DFT results

According to PBEsol+DMFT, the (010) orthorhombic Sc<sub>2</sub>CoAs surface (#38) (10.7-Å-thick slab) has a linear specific heat coefficient γ of 13.224 mJ/(mol K²). At the r²SCAN level, hexagonal La<sub>2</sub>Mn<sub>3</sub>Cu<sub>9</sub>As<sub>7</sub> (#174) shows an energy above the ground-state hull of 24 meV per atom, an atomization energy per atom of 3.95 eV atom⁻¹, a N(E<sub>F</sub>) of 0.07 per eV per atom, a bare Sommerfeld coefficient of 3.4 mJ/(mol K²) and a crystallographic density D<sub>x</sub> of 7.47 g/cm³. At the PBEsol+DMFT level, cubic HfZrMn<sub>4</sub> (#216) (-1% [110] uniaxial strain) shows a linear specific heat coefficient γ of 51.948 mJ/(mol K²). At the r²SCAN level, Ba4RhSbO8 (Cmmm) shows a 50 K vibrational entropy of 31 J/(mol K), a 100 K vibrational entropy of 108 J/(mol K), a 200 K vibrational entropy of 251 J/(mol K), a 298 K vibrational entropy of 361 J/(mol K), a 600 K vibrational entropy of 582 J/(mol K) and a 1000 K vibrational entropy of 756 J/(mol K). According to r²SCAN, ZnGa5Al6 (C2/m) has an energy above the ground-state hull of 82 meV per atom, an atomization energy per atom of 3.02 eV atom⁻¹, a N(E<sub>F</sub>) of 0.36 per eV per atom, a bare Sommerfeld coefficient of 10.1 mJ/(mol K²) and a crystallographic density D<sub>x</sub> of 4.89 g/cm³. At the r²SCAN level, rhombohedral MgMn<sub>4</sub>S<sub>8</sub> (#166) shows an energy above the ground-state hull of 32 meV per atom, an atomization energy per atom of 3.88 eV atom⁻¹, a N(E<sub>F</sub>) of 0.23 per eV per atom, a bare Sommerfeld coefficient of 6.9 mJ/(mol K²) and a crystallographic density D<sub>x</sub> of 3.32 g/cm³. At the r2SCAN+rVV10 level, monoclinic Cs<sub>3</sub>Ac<sub>2</sub>PaTe<sub>6</sub> (#12) shows an energy above the ground-state hull of 30 meV per atom, an atomization energy per atom of 4.21 eV atom⁻¹, a N(E<sub>F</sub>) of 0.50 per eV per atom, a bare Sommerfeld coefficient of 14.3 mJ/(mol K²), a crystallographic density D<sub>x</sub> of 5.83 g/cm³ and a spin-orbit-corrected formation energy per atom of -1.540 eV atom⁻¹. According to r²SCAN, trigonal Mg<sub>3</sub>Cu<sub>2</sub> (#164) has an energy above the ground-state hull of 101 meV per atom, an atomization energy per atom of 2.58 eV atom⁻¹, a N(E<sub>F</sub>) of 0.46 per eV per atom, a bare Sommerfeld coefficient of 5.40 mJ/(mol K²) and a crystallographic density D<sub>x</sub> of 3.69 g/cm³. At the a learned potential, harmonic, on a structure that the potential relaxed and DFT didn't level, MgFe2O4 (Cmcm) shows an edge ratio ν<sub>high</sub>/ν<sub>low</sub> of the lowest-lying vibrational band gap predicted by an ML potential (1 for a gapless spectrum) of 1, a vibrational zero-point energy calculated with a machine learning force field of 67.1 meV per atom and a S<sub>vib</sub> (298 K, MLIP) of 120.4 J/(mol K). In experiments on MgFe2O4 (Fd-3m), the standard entropy is 120.8 J/(mol K) (298.15 K, low-temperature calorimetry). According to r²SCAN, orthorhombic Lu<sub>3</sub>Cu<sub>3</sub>Ga<sub>8</sub> (#71) has an energy above the ground-state hull of 1 meV per atom, an atomization energy per atom of 3.86 eV atom⁻¹, a N(E<sub>F</sub>) of 0.29 per eV per atom, a bare Sommerfeld coefficient of 9.5 mJ/(mol K²) and a crystallographic density D<sub>x</sub> of 9.07 g/cm³. At the r²SCAN level, monoclinic PdCu<sub>4</sub>Si (#12) shows an energy above the ground-state hull of 64 meV per atom, an atomization energy per atom of 4.20 eV atom⁻¹, a N(E<sub>F</sub>) of 0.33 per eV per atom, a bare Sommerfeld coefficient of 4.62 mJ/(mol K²) and a crystallographic density D<sub>x</sub> of 8.82 g/cm³. At the PBEsol+DMFT level, CoNiPd (Imm2) shows a linear specific heat coefficient γ of 96.99 mJ/(mol K²). At the r²SCAN level, triclinic BaGeB<sub>2</sub>Se<sub>6</sub> (#1) shows a molar heat capacity at constant volume at 50 K of 77 J/(mol K), a molar heat capacity at constant volume at 100 K of 141 J/(mol K), a molar heat capacity at constant volume at 200 K of 194 J/(mol K), a molar heat capacity at constant volume at 298 K of 218 J/(mol K), a molar heat capacity at constant volume at 600 K of 240 J/(mol K) and a molar heat capacity at constant volume at 1000 K of 246 J/(mol K). According to PBEsol+DMFT, the (110) surface of MgZr2Ti (P4/mmm) (4.3 Å film) has a linear specific heat coefficient γ of 13.032 mJ/(mol K²). According to PBEsol+DMFT, Ni2AuZn (I4/mmm) has a linear specific heat coefficient γ of 11.900 mJ/(mol K²). According to r²SCAN, ε-hafnium dihydride (HfH2) has a directionally averaged linear coefficient of thermal expansion (CTE) at 300 K of 5.616 ×10⁻⁶ K⁻¹, an average Grüneisen parameter at 300 K of 1.382, a heat capacity C<sub>p</sub> at 300 K of 29.697 J/(mol K) and a standard entropy at 298.15 K of 40.56 J/(mol K).